When Fe6NiRh (space group Cmmm) is calculated with DFT (r2SCAN), the energy above hull is 26 meV/atom, the cohesive energy is 4.85 eV/atom, the states at Fermi level is 0.44 per eV per atom, the unenhanced Sommerfeld coefficient is 8.32 mJ/(mol K²) and the density is 8.49 g/cm³.
When MgNi4O8 (space group R-3m) is calculated with harmonic phonons (r²SCAN+U, with PBEsol+U's Born charges), the vibrational entropy at 298 K by r2SCAN+U is 172 J/(mol K), the harmonic heat capacity at 298 K by r2SCAN+U is 221 J/(mol K), the lowest phonon among the waves that double the cell (negative if imaginary) by r2SCAN+U is 67 cm⁻¹, the ratio of the lowest phonon gap's upper edge to its lower (1 if there is no gap) by r2SCAN+U is 1, the highest phonon at Γ without the LO shift by r2SCAN+U is 661 cm⁻¹ and the most imaginary phonon (negative, or 0 if there is none) by r2SCAN+U is 0 cm⁻¹.
We ran DFT (r2SCAN) on SrMnGe2 (space group P2_1/m) and found that its energy above hull is 84 meV/atom, its cohesive energy is 3.65 eV/atom, its states at Fermi level is 0.33 per eV per atom, its unenhanced Sommerfeld coefficient is 3.08 mJ/(mol K²) and its density is 5.35 g/cm³.
We ran PBEsol+DMFT on K2NiH4 (space group I4/mmm) and found that its electronic heat capacity coefficient γ is 3.241 mJ/(mol K²).
We ran DFT (r2SCAN) on Fe3Pt12Al (space group P4/mmm) and found that its energy above hull is 3 meV/atom, its cohesive energy is 5.76 eV/atom, its states at Fermi level is 0.69 per eV per atom, its unenhanced Sommerfeld coefficient is 26.1 mJ/(mol K²), its density is 17.94 g/cm³ and its formation energy with spin-orbit coupling is -0.382 eV/atom.
When amorphous Sn13Se87 is calculated with r²SCAN+rVV10 (remark: a learned potential made the glass), the vibrational entropy at 300 K is 5.33 k_B per atom and the zero-point energy is 24.0 meV/atom.
When Pd6NiBi (space group P4/mmm) (-1% uniaxial strain along [001]) is calculated with PBEsol+DMFT, the electronic heat capacity coefficient γ is 26.976 mJ/(mol K²).
We ran PBEsol+DMFT on RuCo (space group Pmma) and found that its electronic heat capacity coefficient γ is 12.644 mJ/(mol K²).
We ran PBEsol+DMFT on calcium nickel nitride (CaNiN) (space group P4/mmm) and found that its electronic heat capacity coefficient γ is 5.064 mJ/(mol K²).
When Sc2FeSn2 (space group C2/m) is calculated with DFT (r2SCAN), the energy above hull is 137 meV/atom, the cohesive energy is 4.27 eV/atom, the states at Fermi level is 0.49 per eV per atom, the unenhanced Sommerfeld coefficient is 5.80 mJ/(mol K²), the density is 5.97 g/cm³ and the formation energy with spin-orbit coupling is -0.420 eV/atom.
When Sr2PdSn8 (space group P4/mmm) is calculated with DFT (r2SCAN), the energy above hull is 105 meV/atom, the cohesive energy is 3.40 eV/atom, the states at Fermi level is 0.36 per eV per atom, the unenhanced Sommerfeld coefficient is 9.2 mJ/(mol K²), the density is 6.91 g/cm³ and the formation energy with spin-orbit coupling is -0.327 eV/atom.
We ran PBEsol+DMFT on Y3Ru2Au (space group P4/mmm) and found that its electronic heat capacity coefficient γ is 8.712 mJ/(mol K²).
When W2V2S5Te3 (space group P3m1) (same cell size and shape as W2Mo2S5Te3) is calculated with PBEsol+DMFT, the electronic heat capacity coefficient γ is 48.43 mJ/(mol K²).
We ran DFT (r2SCAN) on Sc2Ga3 (space group Fdd2) and found that its energy above hull is 19 meV/atom, its cohesive energy is 3.96 eV/atom, its states at Fermi level is 0.65 per eV per atom, its unenhanced Sommerfeld coefficient is 7.60 mJ/(mol K²) and its density is 5.43 g/cm³.
When Pt2Al3 with 3 of 12 Al atoms replaced by Ga is calculated with DFT (r2SCAN), the volume change on forming from the elements is -0.900 %, the heat of formation is -0.976 eV/atom and the energy above competing phases is 0.0085 eV/atom.
When Ca2Pd3Bi (space group R-3m) is calculated with DFT (r2SCAN), the energy above hull is 85 meV/atom, the cohesive energy is 3.81 eV/atom, the states at Fermi level is 0.38 per eV per atom, the unenhanced Sommerfeld coefficient is 5.28 mJ/(mol K²), the density is 7.97 g/cm³ and the formation energy with spin-orbit coupling is -0.656 eV/atom.
We ran PBEsol+DMFT on chromium diboride (CrB2) (space group R-3m) and found that its electronic heat capacity coefficient γ is 3.453 mJ/(mol K²). In experiments on CrB2 (P6/mmm), the Sommerfeld coefficient is 13.59 mJ/(mol K²).
When hexagonal molybdenum phosphide (MoP) (under +3.6% shear between [11-20] and [0001]) is calculated with PBEsol+DMFT, the electronic heat capacity coefficient γ is 1.984 mJ/(mol K²). In experiments on MoP (P-6m2), the Sommerfeld coefficient is 2.38 mJ/(mol K²) (from the heat capacity, on a single crystal).
When Ni2Cu6Au (space group R-3m) is calculated with DFT (r2SCAN), the energy above hull is 120 meV/atom, the cohesive energy is 3.91 eV/atom, the states at Fermi level is 0.41 per eV per atom, the unenhanced Sommerfeld coefficient is 8.73 mJ/(mol K²), the density is 10.66 g/cm³ and the formation energy with spin-orbit coupling is 0.095 eV/atom.
When CuMnTeO6 (space group P4_2nm) is calculated with r²SCAN+U, the isochoric heat capacity (50 K) is 15.3 J/(mol K), the isochoric heat capacity (100 K) is 56.7 J/(mol K), the isochoric heat capacity (200 K) is 127.8 J/(mol K), the isochoric heat capacity (298 K) is 167.4 J/(mol K), the isochoric heat capacity (600 K) is 207.0 J/(mol K) and the isochoric heat capacity (1000 K) is 217.8 J/(mol K).
We ran DFT (r2SCAN) on Ca6AgAl2 (space group Immm) and found that its energy above hull is 84 meV/atom, its cohesive energy is 2.64 eV/atom, its states at Fermi level is 0.86 per eV per atom, its unenhanced Sommerfeld coefficient is 18.27 mJ/(mol K²) and its density is 2.30 g/cm³.
When Zr2MnFe3 (space group R-3m) is calculated with DFT (r2SCAN), the energy above hull is 5 meV/atom, the cohesive energy is 4.95 eV/atom, the states at Fermi level is 0.34 per eV per atom, the unenhanced Sommerfeld coefficient is 4.74 mJ/(mol K²) and the density is 7.41 g/cm³.
We ran PBEsol+DMFT on PtCo2PdNi4 (space group P-4m2) and found that its electronic heat capacity coefficient γ is 178.64 mJ/(mol K²).
We ran PBEsol+DMFT on CaRuZn2 (space group P4/mmm) and found that its electronic heat capacity coefficient γ is 4.664 mJ/(mol K²).
When Y4C2PH (space group Cmcm) is calculated with DFT (r2SCAN), the energy above hull is 0.0 meV/atom, the cohesive energy is 5.58 eV/atom, the states at Fermi level is 0.008 per eV per atom, the unenhanced Sommerfeld coefficient is 0.16 mJ/(mol K²) and the density is 4.83 g/cm³.
We ran DFT (r2SCAN) on NiCuZn2 (space group Cmmm) and found that its energy above hull is 12 meV/atom, its cohesive energy is 3.04 eV/atom, its states at Fermi level is 0.42 per eV per atom, its unenhanced Sommerfeld coefficient is 3.92 mJ/(mol K²) and its density is 8.76 g/cm³.
When RaZnAm2S5 (space group I4/mcm) is calculated with DFT (r2SCAN), the energy above hull is 33 meV/atom, the cohesive energy is 4.30 eV/atom, the states at Fermi level is 0.62 per eV per atom, the unenhanced Sommerfeld coefficient is 13.14 mJ/(mol K²), the density is 7.37 g/cm³ and the formation energy with spin-orbit coupling is -1.855 eV/atom.
We ran r²SCAN+rVV10 on C20H20AsF6O4S8 (space group P-1) and found that its energy above hull is 249 meV/atom, its cohesive energy is 4.53 eV/atom, its states at Fermi level is 0.06 per eV per atom, its unenhanced Sommerfeld coefficient is 8.3 mJ/(mol K²) and its density is 1.98 g/cm³.
When Sc3Co2Ni7 (space group R-3m) is calculated with DFT (r2SCAN), the energy above hull is 41 meV/atom, the cohesive energy is 4.85 eV/atom, the states at Fermi level is 0.81 per eV per atom, the unenhanced Sommerfeld coefficient is 23.0 mJ/(mol K²) and the density is 7.08 g/cm³.
When Sr3Zn11 (space group Immm) is calculated with DFT (r2SCAN), the energy above hull is 42 meV/atom, the cohesive energy is 1.75 eV/atom, the states at Fermi level is 0.37 per eV per atom, the unenhanced Sommerfeld coefficient is 12.3 mJ/(mol K²) and the density is 5.90 g/cm³.
When TaV2Ga2 (space group C2/m) is calculated with DFT (r2SCAN), the energy above hull is 101 meV/atom, the cohesive energy is 4.81 eV/atom, the states at Fermi level is 0.50 per eV per atom, the unenhanced Sommerfeld coefficient is 5.90 mJ/(mol K²), the density is 9.47 g/cm³ and the formation energy with spin-orbit coupling is -0.215 eV/atom.
When Ti4AgZn (space group P4/mmm) is calculated with PBEsol+DMFT, the electronic heat capacity coefficient γ is 11.808 mJ/(mol K²).